DFT results

Crystal & Symmetry & System & Method & Result & experiment \\
\hline
cubic Ta & Im$\bar{3}$m & - & r²SCAN & mean density of states in a window of roughly ±0.2 eV centred on E$_{F}$ 1.263 states/eV per atom; Fermi-surface average of v$_{F}$ 6.130 10⁵ m/s & - \\
trigonal Co$_{2}$Mn$_{2}$NiSn & P$\bar{3}$m1 & - & GGA-PBE & maximum atomic magnetic moment μ$_{max}$ 3.30 Bohr magnetons; J$_{s}$ 1.47 T; abs(P(E$_{F}$)) 85 %; min(E$_{non}$-FM) − E$_{FM}$ 70.6 meV per magnetic atom & - \\
monoclinic O$_{4}$Pb$_{2}$Si & C2 & - & r²SCAN & formation energy -2.00 eV per atom & O4Pb2Si (phase not stated): formation enthalpy = -312.7 kcal/mol, or -1.937 eV/atom (298 K) \\
cubic HK & Fm$\bar{3}$m & - & GGA-PBEsol & average ε$_{∞}$ 2.846; mean long-wavelength refractive index 1.687; signed birefringence (n$_{ε}$ − n$_{ω}$) 0.000 & refractive index = 1.453 (cubic, at 589 nm) \\
monoclinic Cl$_{2}$Cu & C2/c & - & r2SCAN+rVV10 & volume per atom 20.3 Å^3/atom & Cl2Cu (C2/m): volume = 21.92 Å³/atom (diffraction) \\
trigonal Al$_{3}$NP$_{2}$ & P3m1 & - & SevenNet-0 (machine-learned potential) & C44 38.08 GPa; Hill-averaged Poisson ratio 0.342; Vickers hardness H$_{V}$ from an empirical formula 5.587 GPa; longitudinal sound velocity v$_{l}$ (polycrystalline) 7.776 km/s; polycrystalline shear wave velocity 3.809 km/s; θ$_{D}$ from elastic constants 495.1 K & - \\
rhombohedral CaPbS$_{2}$ & R$\bar{3}$m & - & r²SCAN & formation energy -1.54 eV per atom & - \\
PbAs2O6 & P-31m & on the lattice of PbSb2O6 & GGA-PBEsol & lowest zone-centre optic mode frequency (negative when imaginary) 42.23 cm⁻¹ & - \\
tetragonal Ir$_{2}$Ni & P4/mmm & - & r²SCAN & formation energy 0.01 eV per atom & - \\
trigonal AlNb$_{2}$ & P$\bar{3}$m1 & - & r2SCANh & net spin moment 0.00 μB per atom & - \\
tolovkite (IrSSb) & P2$_{1}$3 & - & HSE & theoretical energy gap 2.20 eV & - \\
monoclinic Mo$_{3}$Se$_{8}$Ta & Cm & sheet, 2 layers thick & r2SCAN+D3(BJ) & cleavage energy 0.50 J/m² & - \\